Calculated properties

r2SCAN gives Ni15PdTi4 in No. 123 a density of electronic states at εF of 0.54 per eV per atom.
r²SCAN+rVV10 with HSE06 band edges gives Pnma MoO3(100) on R-3m Ba3V2O8(01-12) a valence band lineup (MoO3 measured from Ba3V2O8) of -1.81 eV and a conduction band lineup (MoO3 measured from Ba3V2O8) of -3.95 eV.
r²SCAN and r²SCAN+rVV10 predicts that AgHgSI in Pmma has a frequency of the highest polar LO mode of 344 cm⁻¹.
r2SCAN predicts that Fe3Ni12Zn in Im-3m has a density of 8.94 g/cm³, a ΔE vs. competing phases of -2 meV/atom, a cohesion energy of 4.59 eV atom⁻¹ and a Fermi-level density of states of 0.47 per eV per atom.
r2SCAN gives BaPb2V6O18 in C2 a softest optical mode frequency at q = 0 (negative if unstable) of 31.75 cm⁻¹.
r²SCAN+U gives MoNa2O6W in No. 14 a number of electrons in occupied 5d states per W atom of 3.1, a centre of gravity of the occupied W 5d states with respect to the top of the valence band of -5.77 eV, a number of electrons in occupied 4d states per Mo atom of 3.7, a centre of gravity of the occupied Mo 4d states with respect to the top of the valence band of -4.14 eV, a number of electrons in occupied 2p states per O atom of 5.0 and a centre of gravity of the occupied O 2p states with respect to the top of the valence band of -4.02 eV.
r2SCAN predicts that AmHO12P4 in No. 2 has an E_hull of 0.0 meV/atom, a cohesion energy of 5.31 eV atom⁻¹, a density of 3.97 g/cm³ and a ΔHf (incl. SOC) of -2.411 eV atom⁻¹.
r²SCAN+rVV10 predicts that Bi4Hf in No. 124 has a number of electrons in occupied 5d states per Hf atom of 3.3, a mean energy of the filled hafnium 5d states measured from the Fermi level of -1.74 eV, a number of electrons in occupied 6s states per Bi atom of 1.9, a mean energy of the filled bismuth 6s states measured from the Fermi level of -10.70 eV, a number of electrons in occupied 6p states per Bi atom of 3.1 and a mean energy of the filled bismuth 6p states measured from the Fermi level of -2.44 eV.
r²SCAN+rVV10 predicts that a film of monoclinic Ta2O5(100) on chalcopyrite CaGeN2(100) has a work of interfacial separation of 2.55 J/m2, a closest atomic contact across the interface of 1.82 Å and an interface dipole potential step ΔV of 1.09 eV.
r²SCAN+U gives RbCeCoF6 in Imma a shortest Co–F distance of 2.02 Å, a shortest Ce–F distance of 2.34 Å and a shortest Rb–F distance of 3.00 Å.
r2SCAN predicts that Be2CdF8Rb in No. 12 has a ΔHf of -2.9 eV atom⁻¹.
r²SCAN+rVV10 predicts that the (10-10) Co3MnSc2 surface in No. 194 has a surface energy per unit area of 2.2 J/m2.
r2SCAN gives AlF4Tl in No. 15 an elastic constant C44 of 55.8 GPa, an elastic constant C55 of 21.8 GPa, an elastic constant C66 of 28.6 GPa, an elastic constant C15 of 8.3 GPa, an elastic constant C25 of 1.1 GPa and an elastic constant C35 of -10.1 GPa.
HSE06+D3(BJ) predicts that Pd3Se5Te in No. 146 has a computed band gap of 0.0 eV.
r2SCAN gives B4HfIr3 in No. 176 a Fermi-level DOS projected onto Hf 5d orbitals (per eV per Hf atom) of 0.45, a Fermi-level DOS projected onto Ir 5d orbitals (per eV per Ir atom) of 0.32 and a Fermi-level DOS projected onto B 2p orbitals (per eV per B atom) of 0.17.
r²SCAN shifted to the HSE06 gap + spin-orbit coupling predicts that MgTe2Tl2 in No. 72 has a refractive index along the a axis at 589 nm of 4.15, a refractive index nb at 589 nm of 4.32 and a refractive index along the c axis at 589 nm of 3.93.
r2SCAN gives AgGaSc in No. 44 a ΔHf of -0.5 eV atom⁻¹.
HSE06 predicts that BaBr4Cl4Sr3 in No. 107 has a computed band gap of 5.4 eV.
r2SCAN gives La3Cu2Sn7 in Cmmm a resistivity–mean free path product along the worst axis of 34.8 ×10⁻¹⁶ Ω m².
r²SCAN+rVV10 predicts that C13H9CoNO5 in C2/c has an E_hull of 252 meV/atom, a cohesion energy of 5.31 eV atom⁻¹ and a density of 1.72 g/cm³.
LDA gives the (101) L10 PtV surface (6.6 Å thick) a work function of 5.1 eV.
r2SCAN gives Br2Cl3ILi6 in No. 1 a direction-averaged optical dielectric constant of 2.633 and a n_avg (long-wavelength limit, mean over directions) of 1.623.
r2SCAN gives Al2CuMn in No. 123 a density of 5.37 g/cm³.
PBEsol gives cubic perovskite FeO3Sr (+3% biaxial strain in (110), no Poisson relaxation) a density of states N(E) averaged over approximately EF ± 0.2 eV of 0.226 states/eV per atom, a spin polarization P close to the Fermi level of -25.31 %, a maximum site-projected spin moment of 2.782 Bohr magnetons, a ΔE vs. the undeformed cell of 24.23 meV/atom and a half-trace of the in-plane stress tensor (compression negative) of 11.04 GPa. In experiments on unstrained FeO3Sr (cubic perovskite, Pm-3m), the ordered moment is 2.96 μB (single crystal, for Fe, 2 K, single-crystal neutron diffraction).